DFT results

According to HSE06, ruthenium aluminide (RuAl) (Cmme) has a volume of 13.6 Å³ per atom. In experiments on RuAl (Pm-3m), the volume is 13.39 Å³/atom (diffraction).